Computed values

We ran PBEsol on Mg12Sc2N3 [R-3m] and found that its shear modulus is 33 GPa and its Young's modulus is 82 GPa.

When AlRuFeTi [F-43m] is calculated with r2SCAN, the shear modulus is 107 GPa, the Young's modulus is 268 GPa, the Poisson ratio is 0.25, the density is 7.20 g/cm³, the hydrostatic bulk modulus is 181 GPa and the universal anisotropy index is 0.00.

When IrCoSr2O6 [P-1] is calculated with r2SCAN+U, the shear modulus is 44.5 GPa, the Young's modulus is 121 GPa, the Poisson ratio is 0.36, the density is 7.05 g/cm³, the hydrostatic bulk modulus is 146 GPa and the universal anisotropy index is 2.0.

We ran r2SCAN on SnFeSc2Si [C2/m] and found that its shear modulus is 56.5 GPa, its Young's modulus is 141 GPa, its Poisson ratio is 0.25, its density is 5.22 g/cm³, its hydrostatic bulk modulus is 93.0 GPa and its universal anisotropy index is 0.07.

When La2MnO5 [P21/c] is calculated with r2SCAN+U, the shear modulus is 64.7 GPa, the Young's modulus is 167 GPa, the Poisson ratio is 0.29, the density is 6.82 g/cm³, the hydrostatic bulk modulus is 128 GPa and the universal anisotropy index is 0.92.

We ran r2SCAN+rVV10 on Y6AlTe5 [C2/m] and found that its shear modulus is 35.0 GPa, its Young's modulus is 88.3 GPa, its Poisson ratio is 0.26, its density is 5.73 g/cm³, its hydrostatic bulk modulus is 61.8 GPa and its universal anisotropy index is 1.5.

We ran r2SCAN on YSbO4 [P-1] and found that its shear modulus is 67.5 GPa, its Young's modulus is 177 GPa, its Poisson ratio is 0.32, its density is 6.08 g/cm³, its hydrostatic bulk modulus is 156 GPa and its universal anisotropy index is 2.0.

We ran r2SCAN on ordered CaMg0.8Zn0.2 [P4/mmm] and found that its shear modulus is 16.2 GPa, its Young's modulus is 40.6 GPa, its Poisson ratio is 0.26, its density is 2.02 g/cm³, its hydrostatic bulk modulus is 27.9 GPa and its universal anisotropy index is 3.1.

When V3Nb6O11 [C2/m] is calculated with r2SCAN+U, the shear modulus is 109 GPa and the Young's modulus is 271 GPa.

We ran r2SCAN+rVV10 on CdAsP [I212121] and found that its shear modulus is 26 GPa and its Young's modulus is 66 GPa.

We ran r2SCAN on Ag5F8 [C2/m] and found that its shear modulus is 9.8 GPa, its Young's modulus is 26.8 GPa, its Poisson ratio is 0.36, its density is 5.73 g/cm³, its hydrostatic bulk modulus is 26.4 GPa and its universal anisotropy index is 6.7.

When ZrCaO3 [Pbam] is calculated with r2SCAN, the shear modulus is 90.0 GPa, the Young's modulus is 228 GPa, the Poisson ratio is 0.27, the density is 4.55 g/cm³, the hydrostatic bulk modulus is 162 GPa and the universal anisotropy index is 0.08. Experimentally, ZrCaO3 (Pnma) has a Young's modulus of 180 GPa (ceramic) and a bulk modulus of 154 GPa (high-pressure diffraction). Experimentally, ZrCaO3 (perovskite type, Pnma) has a density of 4.621 g/cm³ (X-ray cell volume).

We ran r2SCAN on Be3LiNaO4 [C2/m] and found that its shear modulus is 51 GPa and its Young's modulus is 129 GPa.

We ran r2SCAN+U on MnSc3O7 [P21] and found that its shear modulus is 95.8 GPa, its Young's modulus is 245 GPa, its Poisson ratio is 0.28, its density is 4.27 g/cm³, its hydrostatic bulk modulus is 183 GPa and its universal anisotropy index is 0.11.

When Sr2CuSbS5 [Cmc21] is calculated with r2SCAN, the shear modulus is 22.3 GPa, the Young's modulus is 57.8 GPa, the Poisson ratio is 0.29, the density is 4.16 g/cm³, the hydrostatic bulk modulus is 44.5 GPa and the universal anisotropy index is 1.5.

We ran r2SCAN on Zn2Ni4Sr3 [C2/m] and found that its shear modulus is 24.0 GPa, its Young's modulus is 62.1 GPa, its Poisson ratio is 0.30, its density is 5.65 g/cm³, its hydrostatic bulk modulus is 48.8 GPa and its universal anisotropy index is 1.3.

When V3CrO8 [P-1] is calculated with r2SCAN+U, the shear modulus is 60 GPa and the Young's modulus is 160 GPa.

We ran r2SCAN on WIn6O12 [R-3] and found that its shear modulus is 69.6 GPa, its Young's modulus is 184 GPa, its Poisson ratio is 0.32, its density is 7.55 g/cm³, its hydrostatic bulk modulus is 174 GPa and its universal anisotropy index is 0.36.

We ran r2SCAN on Pt2ThSi2 [P4/nmm] and found that its shear modulus is 73 GPa and its Young's modulus is 192 GPa.

When HgBa2Te2 [P4/nmm] is calculated with r2SCAN+rVV10, the shear modulus is 12 GPa and the Young's modulus is 32 GPa.

We ran PBEsol on Ga2Pt2Ba5O5 [I4/mmm] and found that its shear modulus is 39 GPa and its Young's modulus is 103 GPa.

When umbite (K2ZrSi3O9·H2O) is calculated with r2SCAN, the shear modulus is 35.1 GPa, the Young's modulus is 84.4 GPa, the Poisson ratio is 0.20, the density is 2.80 g/cm³, the hydrostatic bulk modulus is 45.7 GPa and the universal anisotropy index is 0.40. Experimentally, it has a density of 2.79 g/cm³ (umbite, single crystal).

When CoCrP2O8 [P21/m] is calculated with r2SCAN+U, the shear modulus is 63.7 GPa, the Young's modulus is 150 GPa, the Poisson ratio is 0.18, the density is 3.81 g/cm³, the hydrostatic bulk modulus is 75.8 GPa and the universal anisotropy index is 0.18.

We ran r2SCAN on AlBa3Sb2O9 [P-3m1] and found that its shear modulus is 93.8 GPa, its Young's modulus is 234 GPa, its Poisson ratio is 0.25, its density is 6.78 g/cm³, its hydrostatic bulk modulus is 155 GPa and its universal anisotropy index is 0.28.

When CaRbIBr2 [P4mm] is calculated with r2SCAN+rVV10, the shear modulus is 10 GPa and the Young's modulus is 26 GPa.

We ran r2SCAN on Cr3B5 [P-62m] and found that its shear modulus is 239 GPa and its Young's modulus is 566 GPa.

We ran r2SCAN on BaN6 [P21/m] and found that its shear modulus is 12 GPa and its Young's modulus is 34 GPa.

We ran r2SCAN on Ga2AgSr8 [C2/m] and found that its shear modulus is 10.6 GPa, its Young's modulus is 26.6 GPa, its Poisson ratio is 0.26, its density is 3.68 g/cm³, its hydrostatic bulk modulus is 17.6 GPa and its universal anisotropy index is 1.1.

When CrAl7Be4O16 [Pm] is calculated with r2SCAN+U, the shear modulus is 160 GPa and the Young's modulus is 391 GPa.

We ran r2SCAN on GaLa3Si [P21/m] and found that its shear modulus is 20.5 GPa, its Young's modulus is 51.7 GPa, its Poisson ratio is 0.26, its density is 6.08 g/cm³, its hydrostatic bulk modulus is 21.9 GPa and its universal anisotropy index is 10.

When Ga2CaSiO6 [P21/c] is calculated with r2SCAN, the shear modulus is 56 GPa and the Young's modulus is 145 GPa.

When TmPd2Si [Pnma] is calculated with r2SCAN, the shear modulus is 55.8 GPa, the Young's modulus is 148 GPa, the Poisson ratio is 0.33, the density is 9.99 g/cm³, the hydrostatic bulk modulus is 142 GPa and the universal anisotropy index is 0.17.